Calculated properties

With r²SCAN+U+rVV10, we obtain for CoO2H2 [C2/m] a computed energy gap of 3.20 eV.
Calculations on Na6TiSi2O9 [Cmc21] with HSE06 yield a computed energy gap of 5.69 eV.
With TASK, we obtain for tetragonal TiPbO3 a computed energy gap of 2.49 eV.
Calculations on Na3BO3 [Imm2] with HSE06 yield a computed energy gap of 4.66 eV.
With PBEsol, we obtain for rock-salt LiCl [Fm-3m] a computed energy gap of 6.35 eV. Experimentally, LiCl (Fm-3m) has a band gap of 9.4 eV (NaCl structure).
With PBEsol, we obtain for SnCdMgLi [F-43m] a computed energy gap of 0.00 eV.
Calculations on B11 AgZr [P4/nmm] (pressure: 3 GPa) with optB88-vdW yield a computed energy gap of 0.00 eV.
With HSE06, we obtain for W2TlNaRb2O8 [P-3m1] a computed energy gap of 6.07 eV.
Calculations on ZnOHF [P21] with HSE06 yield a computed energy gap of 4.95 eV. Experimentally, ZnOHF (Pna21) has an optical gap of 3.25 eV (298 K, indirect transition assumed, UV-Vis Tauc plot).
Calculations on AlMg3P3 [P21/c] with HSE06 yield a computed energy gap of 2.42 eV.
Calculations on KH2PO2 [C2/c] with PBE yield a computed energy gap of 5.11 eV.
With HSE06@PBE, we obtain for rock-salt MgO (+2% axial strain in the [111] direction) a computed energy gap of 6.30 eV. When unstrained MgO (Fm-3m) is measured, the band gap is 7.8 eV (direct).
With HSE06, we obtain for ScZnLuTe4 [Imma] a computed energy gap of 0.23 eV.
With HSE06+D3, we obtain for skippenite (Bi2TeSe2) [R-3m] a computed energy gap of 1.04 eV. In experiments on Bi2TeSe2 (alloy, R-3m), the band gap is 0.25 eV (ARPES at 10-80 K).
With r²SCAN, we obtain for TlLi5B4 [Pmm2] a computed energy gap of 0.00 eV.
With G0W0 with spin-orbit coupling, we obtain for WBaO4 [Cmc21] a computed energy gap of 3.74 eV.